Calculated properties

compound & space group & case & experimental value & method & remark & result \\
\hline
Li$_6$Os$_8$Rh$_7$ & P$\bar{3}$m1 & - & - & GGA-PBEsol & - & cell volume per atom 13.6 A^3/atom \\
ordered Ga$_{1.5}$Al$_{0.5}$O$_3$ & R$\bar{3}$ & $\mathrm{Va_{Ga}}$, site 6c at 0 0 0.32 & - & HSE & - & emission FWHM at 300 K for electron capture in charge state -2 0.78 eV \\
Sr3CaMn2O5S2 & I-4m2 & - & - & r²SCAN & - & single-axis rms displacement u$_{rms}$ (Sr, 298 K) 0.085 Å; single-axis rms displacement u$_{rms}$ (Ca, 298 K) 0.109 Å; single-axis rms displacement u$_{rms}$ (Mn, 298 K) 0.062 Å; single-axis rms displacement u$_{rms}$ (O, 298 K) 0.089 Å; single-axis rms displacement u$_{rms}$ (S, 298 K) 0.105 Å \\
Na$_2$GaVF$_8$ & Cmmm & - & - & r²SCAN+U & - & net magnetization 0.17 μB per atom \\
NaAgTa2N4 & P-3m1 & - & - & HSE & - & calculated band-gap energy 2.10 eV \\
Rh$_3$P$_2$ & P$\bar{4}$m2 & - & - & r²SCAN & - & cell volume per atom 13.9 A^3/atom \\
CuCo5S8 & F-43m & - & - & r²SCAN & - & modulus of rigidity (G) 56.4 GPa; Young's modulus of elasticity 146 GPa; transverse contraction ratio 0.29; ρ 4.87 g/cm^3; bulk modulus B 116 GPa; universal anisotropy 0.01 \\
AgAuZnGeSe4 & I-4 & - & - & PET-OMAD-S+D3(BJ) (machine-learned potential) & - & ΔH$_f$ -0.16 eV/atom \\
Zr$_2$Zn$_3$Al$_3$ & Pmmm & - & - & r²SCAN & - & ΔH$_f$ -0.49 eV/atom \\
Li2PdI6 & P-31m & - & - & r²SCAN+rVV10 shifted to the HSE06 gap & - & n$_{⊥c}$ (λ = 589 nm) 2.79; c-axis refractive index at 589 nm 2.34 \\
Li$_2$Tl$_2$PuS$_4$ & C2/m & - & - & r²SCAN & - & cell volume per atom 23.3 A^3/atom \\
Cu$_2$SnGeP$_4$ & I$\bar{4}$ & - & - & r²SCAN & - & density of electronic states g(E) within roughly 0.2 eV on either side of the Fermi level 0.483 states/eV per atom \\
BaTiS$_3$ & Pnma & - & - & r²SCAN & - & electron effective mass along b 0.25 m₀; electron m* (∥ c) 0.36 m₀; electron effective mass along a 0.37 m₀ \\
SrRh$_6$Ga$_{12}$ & R$\bar{3}$m & - & - & r²SCAN & - & DOS at the Fermi level 0.26 per eV per atom \\
Be$_2$Si$_2$AsP$_3$ & C2 & - & - & GW (G0W0 from r²SCAN) & - & calculated band-gap energy 1.94 eV \\
BaCo$_2$N$_2$ & I4/mcm & - & - & r²SCAN & - & logarithmic volume derivative of the magnetic moment 10.2; bulk modulus B 75.7 GPa \\
K$_2$Cu$_2$HfTe$_4$ & C222 & - & - & r²SCAN+rVV10 & - & E above hull 6 meV/atom; atomization energy per atom 3.81 eV/atom; ρ 5.55 g/cm^3; E$_{form}$ (SOC) -0.824 eV/atom \\
Sr$_2$RuHgO$_6$ & C2/m & - & - & GGA-PBEsol & - & density of electronic states g(E) within roughly 0.2 eV on either side of the Fermi level 0.455 states/eV per atom; spin polarization P close to the Fermi level 93.39 %; maximum site-projected spin moment 1.049 μ_B \\
LaCuS$_2$ & P3m1 & - & LaCuS2 (P21/c): volume = 20.70 Å³/atom (diffraction) & r²SCAN & - & cell volume per atom 22.8 A^3/atom \\
MgSc$_2$SnO$_6$ & R3 & - & - & GGA-PBEsol & - & lowest zone-centre optic mode frequency (negative when imaginary) 186.2 cm^-1; average electronic part of the relative permittivity 4.371; orientationally averaged refractive index in the long-wavelength limit 2.091; n$_e$ − n$_o$ -0.059 \\
RbTlI$_2$ & R$\bar{3}$m & - & - & r²SCAN+rVV10 shifted to the HSE06 gap & - & direct optical absorption onset E$_{onset}$ at 1 μm⁻¹ 4.05 eV; calculated absorption onset energy minus bandgap 0.22 eV; direct optical absorption onset E$_{onset}$ at 10 μm⁻¹ 4.49 eV; 589 nm absorption coefficient due to k-conserving transitions 0.00 per μm; theoretical maximum power conversion efficiency of a 0.5 μm thick solar cell from direct absorption 0.1 % \\
film of Li$_3$N(10$\bar{1}$0) (P6/mmm) on Li$_2$S(111) (Fm$\bar{3}$m) & - & - & - & r²SCAN+rVV10 & - & work of interfacial separation 0.716 J/m^2; shortest nearest-neighbor distance across the interface 2.06 Å; interface dipole barrier -0.0666 eV \\
ZrNiPdAl & P6$_3$mc & - & - & r²SCAN & - & colour parameter L* 73; a* (CIELAB colour) -4; CIELAB b* (+ yellow, − blue) -5; C* (CIELAB color) 6 \\
hafnium barium oxynitride glass (Ba/(Hf+Ba) = 0.32, N/(N+O) = 0.46) & - & - & - & r²SCAN with HSE06's shift & a learned potential made the glass & calculated Tauc optical gap 3.10 eV; index of refraction at 633 nm 2.264 \\